{"formula": "SiSSe", "sg": "P21/c", "xc": "LC-ωPBE", "theoretical minimum direct band gap [eV]": 8.943, "median optical transition energy [eV]": 13.02}
{"formula": "InGaO3 (indium gallium oxide)", "sg": "No. 169", "measured": "InGaO3 (β-Ga2O3 type, C2/m): band gap = 3.3 eV (approximate)", "xc": "r2SCAN", "theoretical minimum direct band gap [eV]": 2.580}
{"formula": "Cs2MgI3Cl", "sg": "No. 71", "xc": "HLE17", "theoretical minimum direct band gap [eV]": 3.795}
{"formula": "ordered AgBSTe0.5Se0.5", "sg": "No. 5", "xc": "DD-RSH-CAM+SOC", "theoretical minimum direct band gap [eV]": 2.367}
{"formula": "Ba4MgO5 (barium magnesium oxide)", "sg": "No. 87", "xc": "B3LYP+SOC", "theoretical minimum direct band gap [eV]": 4.077}
{"formula": "LuScAu2O6 (lutetium scandium gold oxide)", "sg": "No. 10", "case": "in the ScGaAu2O6 lattice", "xc": "HISS+SOC", "theoretical minimum direct band gap [eV]": 3.275}
{"formula": "LaYO3 (lanthanum yttrium oxide)", "sg": "No. 164", "case": "at a pressure of 2.5 GPa", "xc": "HSE06", "theoretical minimum direct band gap [eV]": 5.512}
{"formula": "LiH3O2", "sg": "C2/m", "case": "+0.75% biaxial strain in the (001) plane", "xc": "HSE06+D3", "theoretical minimum direct band gap [eV]": 7.022, "hole effective mass mh* harmonically averaged over directions [mₑ]": 3.276, "strain energy per atom [meV/atom]": 0.020, "⟨σ∥⟩ (tension positive) [GPa]": 0.471}
{"formula": "CuAl3P2Se2", "sg": "No. 115", "case": "(001) biaxial strain, ε = +2%", "xc": "PBEsol", "theoretical minimum direct band gap [eV]": 0.855}
{"formula": "K2TeCl4I2", "sg": "No. 139", "xc": "HSE06", "theoretical minimum direct band gap [eV]": 2.747}
{"formula": "Rb2AuCuSe2", "sg": "C2/m", "case": "+2% uniaxial strain along [100]", "xc": "r2SCAN+D3(BJ)", "theoretical minimum direct band gap [eV]": 1.712}
{"formula": "MgC2 (magnesium carbide)", "sg": "No. 136", "case": "(100) biaxial strain, ε = +1.5%", "xc": "HSE06", "theoretical minimum direct band gap [eV]": 4.013, "strain energy per atom [meV/atom]": 1.272, "⟨σ∥⟩ (tension positive) [GPa]": 1.128}
{"formula": "MgNbVO2F8", "sg": "No. 8", "case": "+3.6% axial strain in the [100] direction", "xc": "HSE06+D3(BJ)", "theoretical minimum direct band gap [eV]": 4.808, "strain energy per atom [meV/atom]": 2.742, "uniaxial tensile stress (negative in compression) [GPa]": 1.640}
{"formula": "defect stannite ZnGa2Se4", "measured": "band gap = 2.44 eV (defective stannite, single crystal, 0 K, temperature-dependent optical absorption)", "xc": "HSE06", "theoretical minimum direct band gap [eV]": 2.119}
{"formula": "ordered Ta0.25Nb0.75NO", "sg": "No. 8", "xc": "PBE0", "theoretical minimum direct band gap [eV]": 3.848}
{"formula": "BaSiF6", "sg": "No. 225", "case": "(001) biaxial strain, ε = +1.5%", "xc": "HSE06", "theoretical minimum direct band gap [eV]": 8.910}
{"formula": "hexagonal diamond Si", "sg": "P63/mmc", "case": "-0.5% uniaxial strain along [0001]", "measured": "unstrained Si (phase not stated): smallest direct gap = 3.4 eV (4 K)", "xc": "HSE12", "theoretical minimum direct band gap [eV]": 1.979, "strain energy per atom [meV/atom]": 0.362, "uniaxial tensile stress (negative in compression) [GPa]": -1.109}
{"formula": "C10H10Cl2CdN6O2", "sg": "No. 2", "case": "(001) biaxial strain, ε = -1.2%", "xc": "r2SCANh", "theoretical minimum direct band gap [eV]": 3.723}
{"formula": "post-aragonite CaCO3", "xc": "AM05", "theoretical minimum direct band gap [eV]": 4.389}
{"formula": "ordered Sn0.5Ge0.5Se0.5Te0.5", "sg": "No. 160", "case": "at a pressure of 1 GPa", "xc": "WC", "theoretical minimum direct band gap [eV]": 0.395}
{"formula": "cubic Mg2Ge", "case": "uniaxial [001] strain of +2%, laterally clamped", "measured": "unstrained Mg2Ge (antifluorite, Fm-3m): smallest direct gap = 1.64 eV (E0 transition at k = 0, tentative assignment, electroreflectance)", "xc": "MN12-SX", "theoretical minimum direct band gap [eV]": 1.015, "median optical transition energy [eV]": 2.639}
{"formula": "orthorhombic SnSe", "sg": "No. 62", "case": "[100]–[001] shear strain: +2.25%", "measured": "unstrained SnSe (Pnma): smallest direct gap = 1.3 eV", "xc": "rev-vdW-DF2", "theoretical minimum direct band gap [eV]": 0.687}
{"formula": "SrZnSeO5", "sg": "No. 15", "case": "in the SrZnTeO5 lattice", "xc": "LDA", "theoretical minimum direct band gap [eV]": 0.281}
{"formula": "C3Se8", "sg": "No. 2", "case": "at a pressure of 2 GPa", "xc": "HSE06+D3(BJ)", "theoretical minimum direct band gap [eV]": 1.961}
{"formula": "NaBi2TaO6 (sodium bismuth tantalum oxide)", "sg": "No. 146", "case": "(10-10) biaxial strain, ε = -3%", "xc": "HSE06", "theoretical minimum direct band gap [eV]": 4.199}
{"formula": "Ba2Ag2O2Se", "sg": "Immm", "xc": "HSE06", "theoretical minimum direct band gap [eV]": 1.099}
{"formula": "Be3CdSe2Te2", "sg": "No. 160", "xc": "HSE06", "theoretical minimum direct band gap [eV]": 2.482, "hole effective mass mh* harmonically averaged over directions [mₑ]": 0.364}
{"formula": "ordered Si0.5Ge0.5O2", "sg": "No. 119", "xc": "rSCAN", "theoretical minimum direct band gap [eV]": 4.929}
{"formula": "AlBAs2", "sg": "No. 160", "case": "at a pressure of 10 GPa", "xc": "PBE0", "theoretical minimum direct band gap [eV]": 2.298}
{"formula": "CaInAlSe4 (calcium indium aluminum selenide)", "sg": "No. 82", "case": "+2% equibiaxial strain in (100), other strain components zero", "xc": "HSE06", "theoretical minimum direct band gap [eV]": 3.191, "strain energy per atom [meV/atom]": 3.629, "⟨σ∥⟩ (tension positive) [GPa]": 0.974}
{"formula": "Cl", "sg": "No. 14", "case": "at a pressure of 3 GPa", "xc": "HSE12s", "theoretical minimum direct band gap [eV]": 3.742}
{"formula": "Na2SeO4", "sg": "No. 63", "case": "-0.75% axial strain in the [010] direction", "xc": "HSE06@PBE", "theoretical minimum direct band gap [eV]": 5.672}